Calculated properties

Q: What does r2SCAN give for Cu2FeSiS4 in Pmn21?
A: The thermal expansion at 300 K (a) is 6.3 ppm/K, the thermal expansion at 300 K (b) is 12.3 ppm/K and the thermal expansion at 300 K (c) is 7.3 ppm/K.

Task: estimate the r2SCAN result for Gd3GaO6 in Cmc21.
Answer: thermal expansion at 300 K (a) 8.9 ppm/K, thermal expansion at 300 K (b) 9.3 ppm/K and thermal expansion at 300 K (c) 6.5 ppm/K
In experiments on it, the linear thermal expansion coefficient is 9.76 10⁻⁶/K (polycrystal, 298 to 1273 K, high-temperature X-ray diffraction).

Task: estimate the r2SCAN+rVV10 result for rhombohedral GST124.
Answer: thermal expansion at 300 K (a) 22.0 ppm/K, thermal expansion at 300 K (b) 22.0 ppm/K and thermal expansion at 300 K (c) 17.0 ppm/K
Experimentally, GeSb2Te4 (alloy, 21-layer polytype, R-3m) has a linear thermal expansion coefficient of 16.7 10⁻⁶/K (295 K, synchrotron powder X-ray diffraction).